Task: estimate the r²SCAN+rVV10 result for C12H32N2O9 (C2).
Answer: incompressibility 17 GPa

Task: estimate the r²SCAN+rVV10 result for Hg8Zn3CoTe12 (P1).
Answer: incompressibility 46 GPa

Q: What does r²SCAN+rVV10 give for C13H10BrNO (P-1)?
A: The incompressibility is 13 GPa.

Q: What does r²SCAN+U give for Li12BiFe4O3(HPO4)3(PO4)4(OH) (P1)?
A: The incompressibility is 62 GPa.

Experiment gives Fe7C3 (P63mc) a bulk modulus of 201 GPa (hexagonal, ferromagnetic, 300 K, powder XRD in diamond-anvil cell and multi-anvil press).
Q: What does r2SCAN meta-GGA give for Eckstrom–Adcock carbide (Fe7C3) (P63mc)?
A: The incompressibility is 246 GPa.

Task: estimate the r²SCAN+U result for Mn5Sn(PO4)6 (P1).
Answer: incompressibility 134 GPa

Q: What does r2SCAN meta-GGA give for Ni4Pt4Ga (I4/mmm)?
A: The incompressibility is 227 GPa.

When FeSi2 (P4/mmm) is measured, the bulk modulus is 182 GPa (α).
Task: estimate the r2SCAN meta-GGA result for linzhiite (FeSi2).
Answer: incompressibility 197 GPa